DFT results

CaMn6SiO12 [I41/acd]; r2SCAN+U; average volume per atom 10.7 Å³/atom [lab value: volume = 10.52 Å³/atom (diffraction)]